First-principles data

BP (R-3m) was studied in r²SCAN, where its shear modulus equals 169 GPa, its elastic modulus equals 380 GPa, its Poisson's ratio ν equals 0.12, its calculated density equals 2.96 g cm⁻³, its bulk modulus under hydrostatic loading equals 167 GPa and its universal anisotropy index A^U equals 0.12. As measured, BP (F-43m) has a shear modulus of 136 GPa, a Young's modulus of 324 GPa, a Poisson's ratio of 0.19 and a density of 2.9 g/cm³. As measured, BP (zinc blende, F-43m) has a bulk modulus of 173 GPa (elastic measurements).

Within r2SCAN+U, SrNiF6 (R-3m) is found to have a shear modulus of 29.6 GPa, an elastic modulus of 77.3 GPa, a Poisson's ratio ν of 0.31, a calculated density of 4.48 g cm⁻³, a bulk modulus under hydrostatic loading of 65.8 GPa and a universal anisotropy index A^U of 0.59.

Within r²SCAN, the tantalum ruthenium silicide TaRu5Si4 (P4/mmm) is found to have a shear modulus of 99.3 GPa, an elastic modulus of 266 GPa, a Poisson's ratio ν of 0.34, a calculated density of 10.2 g cm⁻³, a bulk modulus under hydrostatic loading of 276 GPa and a universal anisotropy index A^U of 0.82.

Within r2SCAN+rVV10, tsumoite (BiTe) is found to have a shear modulus of 19 GPa and an elastic modulus of 48 GPa.

Within r²SCAN, the Sc-Pd-Ga compound ScPd5Ga2 (I4/mmm) is found to have a shear modulus of 64.7 GPa, an elastic modulus of 171 GPa, a Poisson's ratio ν of 0.32, a calculated density of 9.88 g cm⁻³, a bulk modulus under hydrostatic loading of 161 GPa and a universal anisotropy index A^U of 0.48.

Mg2Nb2O7 (P-1) was studied in r²SCAN, where its shear modulus equals 42.2 GPa, its elastic modulus equals 109 GPa, its Poisson's ratio ν equals 0.29, its calculated density equals 4.12 g cm⁻³, its bulk modulus under hydrostatic loading equals 82.1 GPa and its universal anisotropy index A^U equals 0.89.

Within PBEsol, the potassium nickel vanadium oxide KNiV3O9 (P-6c2) is found to have a shear modulus of 15 GPa and an elastic modulus of 39 GPa.

SrPd4Ge12 (Im-3) was studied in r²SCAN, where its shear modulus equals 9.3 GPa, its elastic modulus equals 27.0 GPa, its Poisson's ratio ν equals 0.45, its calculated density equals 7.03 g cm⁻³, its bulk modulus under hydrostatic loading equals 97.5 GPa and its universal anisotropy index A^U equals 3.4.

Within r2SCAN+rVV10, CaCoB (P4/nmm) is found to have a shear modulus of 44.2 GPa, an elastic modulus of 108 GPa, a Poisson's ratio ν of 0.22, a calculated density of 3.59 g cm⁻³, a bulk modulus under hydrostatic loading of 55.6 GPa and a universal anisotropy index A^U of 3.1.

Within r²SCAN, the strontium scandium sulfide SrSc4S6 (Cmcm) is found to have a shear modulus of 47.4 GPa, an elastic modulus of 119 GPa, a Poisson's ratio ν of 0.25, a calculated density of 3.43 g cm⁻³, a bulk modulus under hydrostatic loading of 79.1 GPa and a universal anisotropy index A^U of 0.29.

BaCaAg2P2 (P-3m1) was studied in r²SCAN, where its shear modulus equals 37.3 GPa, its elastic modulus equals 93.2 GPa, its Poisson's ratio ν equals 0.25, its calculated density equals 5.40 g cm⁻³, its bulk modulus under hydrostatic loading equals 59.0 GPa and its universal anisotropy index A^U equals 0.55.

Within r²SCAN, the zirconium aluminum carbide ZrAl4C4 (P-3m1) is found to have a shear modulus of 130 GPa, an elastic modulus of 317 GPa, a Poisson's ratio ν of 0.21, a calculated density of 3.86 g cm⁻³, a bulk modulus under hydrostatic loading of 185 GPa and a universal anisotropy index A^U of 0.10.

Within r²SCAN, the barium strontium copper oxide BaSrCu2O4 (Amm2) is found to have a shear modulus of 38.7 GPa, an elastic modulus of 102 GPa, a Poisson's ratio ν of 0.32, a calculated density of 5.60 g cm⁻³, a bulk modulus under hydrostatic loading of 86.4 GPa and a universal anisotropy index A^U of 1.8.

Within r2SCAN+rVV10, Y6BiP4 (Cmcm) is found to have a shear modulus of 47.8 GPa, an elastic modulus of 119 GPa, a Poisson's ratio ν of 0.25, a calculated density of 5.25 g cm⁻³, a bulk modulus under hydrostatic loading of 78.7 GPa and a universal anisotropy index A^U of 0.27.